Compound & Symmetry & experiment & Functional & Remark & Formation energy [eV per atom] \\
\hline
K2LiI2Br & Immm & - & PBEsol & - & -1.6 \\
indium gallium antimonide InGa$_5$Sb$_6$ & P3m1 & - & PBEsol+D3(BJ) & doubtful: it includes the strain energy of another functional's geometry & 0.0 \\
Al3In3P2As3Sb & Pmm2 & - & PBEsol & - & -0.3 \\
Cs$_5$KAsI$_3$ & P2$_1$/m & - & r2SCAN & - & -1.2 \\
La2BiO2 & I4/mmm & - & r2SCAN & - & -3.0 \\
Heusler LiRhGa$_2$ & - & - & r2SCAN & - & -0.6 \\
Sr3Ni2O6 & I4/mmm & - & r2SCAN+U & - & -2.2 \\
Pd$_3$Au$_3$Ag intermetallic & P6$_3$/m & - & PBEsol & - & -0.1 \\
Ag5In2Sn2 & P-1 & - & HSE06 & doubtful: it includes the strain energy of another functional's geometry & 0.0 \\
NaGeB$_3$ & Pa$\bar{3}$ & - & r2SCAN & - & -0.1 \\
InGaTe$_2$S & Cm & - & rVV10 & - & -0.3 \\
lanthanum chromium nitride LaCrN$_3$ & C2/c & - & r2SCAN & - & -1.0 \\
Ti$_3$Au intermetallic & P4/mmm & - & r2SCAN & - & -0.3 \\
rubidium radium oxide Rb$_2$RaO$_2$ & P2$_1$/c & - & r2SCAN+rVV10 & - & -1.7 \\
Na3LiBe2F8 & P21/c & - & r2SCAN & - & -3.3 \\
PrZn2 & Imma & - & r2SCAN & - & -0.4 \\
barium tungsten oxide Ba$_7$W$_5$O$_{21}$ & P$\bar{3}$m1 & - & r2SCAN+rVV10 & - & -2.9 \\
PuOI & P4/nmm & - & rVV10 & - & -2.7 \\
RhGa4Al & I4/mcm & - & OFR2 & - & -0.4 \\
PtSSe & P-3m1 & - & LDA & doubtful: it relaxed to a cell whose proportions differ from the given one's by over 8% & -0.5 \\
Na3Y3PtO8 & R-3m & - & r2SCAN & - & -2.6 \\
Eu$_3$Gd(PO$_4$)$_4$ & Cm & - & r2SCAN & - & -3.0 \\
ScZrCoRu & F-43m & - & r2SCAN & - & -0.5 \\
barium iridium arsenide BaIrAs$_2$ & R$\bar{3}$m & - & SevenNet-0 (machine-learned potential) & doubtful: it relaxed to a cell whose proportions differ from the given one's by over 8% & -0.7 \\
MgHg$_3$Se$_2$Te$_2$ & Cmmm & - & optB88-vdW & doubtful: it includes the strain energy of another functional's geometry & -0.4 \\
disodium tungstate & Fd$\bar{3}$m & formation enthalpy -370.2 kcal/mol, or -2.293 eV/atom (298 K) & r2SCAN & - & -2.3 \\
C$_{16}$H$_{26}$Cl$_2$N$_2$O$_{16}$ & P$\bar{1}$ & - & r2SCAN+rVV10 & - & -0.4 \\
chalcopyrite copper indium sulfide & I$\bar{4}$2d & formation enthalpy -221.7 kJ/mol & LDA & - & -0.5 \\
barium zincate & Cmcm & - & r2SCAN & - & -2.3 \\
Ca$_4$HgPb$_2$ intermetallic & R$\bar{3}$m & - & N12 & - & -0.4 \\
Zn(OH)2 & P212121 & formation enthalpy -641.9 kJ/mol (single crystal, 298 K) & r2SCAN+D4 & - & -1.3 \\
YSc$_2$Mg$_8$ intermetallic & C2/m & - & r2SCAN & - & 0.0 \\